DFT results

BaAu intermetallic (Pm-3m, #221)
functional: DFT-PBE
computed band gap: 0.00 eV

LiZnN (F-43m)
functional: B3LYP
computed band gap: 2.44 eV
observed: band gap 1.91 eV (at an unstated temperature)

HfNbCN (R3m, #160), -0.5% uniaxial strain along [0001]
functional: DFT-r2SCAN
computed band gap: 0.00 eV

niobium rhodium silicide (NbRhSi) (Pnma, #62)
functional: DFT-PBE
computed band gap: 0.00 eV

rock-salt RbF (Fm-3m)
functional: HSE06@PBE
computed band gap: 7.79 eV
observed: band gap 10.3 eV (rock salt, mostly low-temperature values)

cubic K2SiF6 (Fm-3m, #225)
functional: GW (G₀W₀@PBE)
computed band gap: 11.96 eV
observed: optical gap 9.6 eV (powder, 7.3 K, exciton peak in synchrotron VUV luminescence excitation spectrum)

bismuth mercury fluoride (Bi2HgF8) (C2/m, #12)
functional: DFT-r2SCAN
computed band gap: 3.59 eV

SrZnSbH (P3m1, #156)
functional: DFT-r2SCAN
computed band gap: 1.55 eV

Tl2Cd3(CN2)4 (C2/m, #12)
functional: DFT-HSE06
computed band gap: 2.41 eV

cobalt iron vanadium oxide (CoFeVO4) (Imma, #74)
functional: DFT-r2SCAN
computed band gap: 0.00 eV

Cs2(OH)Cl (P21/m, #11)
functional: DFT-HSE06
computed band gap: 5.22 eV

SrSb2O6 (P63/mcm)
functional: DD-r²SCANH with spin-orbit coupling
computed band gap: 6.37 eV
observed: SrSb2O6 (P-31m): band gap 5.0 eV (powder, optical)